Measured properties

NaSmGeO4 (Pna21, Z = 4, diffraction) by measurement -> unit cell volume 400.8 Å³
H9C6NO3 (Pna21, Z = 4, 203 K, diffraction) by measurement -> unit cell volume 706.2 Å³
Cs2HfI6 (Fm-3m, 36 atoms per cell, diffraction) by measurement -> unit cell volume 1565 Å³
Bi12SiO20 (cubic, I23, 66 atoms per cell, single crystal) by measurement -> unit cell volume 1030 Å³
CoS2 (Pa-3, Z = 4, diffraction) by measurement -> unit cell volume 179.4 Å³
Gd6FeBi2 (P-62m, 9 atoms per cell, 250 K, diffraction) by measurement -> unit cell volume 256.1 Å³
V8C7 (ordered cubic superstructure, P4332, 60 atoms per cell, 298 K, ordered, doubled B1 cell) by measurement -> unit cell volume 578.7 Å³
C9H13ClN (P-1, 48 atoms per cell, 150 K, diffraction) by measurement -> unit cell volume 454.8 Å³
EuF2 (CaF2 type, Fm-3m, 12 atoms per cell) by measurement -> unit cell volume 199.2 Å³
Cs2InAgCl6 (Fm-3m, 40 atoms per cell, 213 K, diffraction) by measurement -> unit cell volume 1147 Å³
LaYbS3 (Pnma, Z = 12, 193 K, diffraction) by measurement -> unit cell volume 1386 Å³
CuCr2Te4 (spinel, Fd-3m, Z = 8, normal spinel) by measurement -> unit cell volume 1350 Å³
Ba6Lu2W3O18 (R-3m, hexagonal axes, 87 atoms per cell, diffraction) by measurement -> unit cell volume 1261 Å³
NiTi2 (η, Fd-3m, Z = 32) by measurement -> unit cell volume 1405 Å³
K2UMoI2O12 (P21/c, Z = 4, 193 K, diffraction) by measurement -> unit cell volume 1238 Å³
Ba2Zn2ClF7 (P21/m, Z = 2, diffraction) by measurement -> unit cell volume 382.1 Å³
NaSbF6 (Fm-3m, Z = 4, diffraction) by measurement -> unit cell volume 548.1 Å³
Be4B (tetragonal, P4/nmm, 10 atoms per cell) by measurement -> unit cell volume 79.83 Å³
KSnSO4F (P-1, 16 atoms per cell, diffraction) by measurement -> unit cell volume 263.9 Å³
NbO (NbO type, Pm-3m, Z = 3, 300 K) by measurement -> unit cell volume 74.63 Å³
La5Ti2AgS5O7 (Pnma, 80 atoms per cell, diffraction) by measurement -> unit cell volume 1433 Å³
Na2Ti3Cl8 (R-3m, hexagonal axes, Z = 3, diffraction) by measurement -> unit cell volume 943.7 Å³
CsUSeClO5 (P21/c, 36 atoms per cell, 296 K, diffraction) by measurement -> unit cell volume 770.5 Å³
KPH2O4 (Fdd2, 64 atoms per cell, diffraction) by measurement -> unit cell volume 758.5 Å³
H5C2SN2 (P21/c, 80 atoms per cell, 123 K, diffraction) by measurement -> unit cell volume 868.1 Å³
FeAgO2 (R-3m, hexagonal axes, 12 atoms per cell, diffraction) by measurement -> unit cell volume 148.7 Å³
FeAl2O4 (spinel, Fd-3m, Z = 8, 298 K) by measurement -> unit cell volume 531.4 Å³
CdMn2O4 (I41/amd, 28 atoms per cell) by measurement -> unit cell volume 331.8 Å³
ZnSe (zinc blende, F-43m, Z = 4) by measurement -> unit cell volume 180.4 Å³
Yb2Ge (Pnma, 12 atoms per cell, diffraction) by measurement -> unit cell volume 329.2 Å³
EuPd2Si2 (I4/mmm, Z = 2, 295 K, synchrotron powder X-ray diffraction) by measurement -> unit cell volume 177.8 Å³
LaCoAsO (1111-type tetragonal, P4/nmm, Z = 2, 300 K, X-ray powder diffraction) by measurement -> unit cell volume 138.7 Å³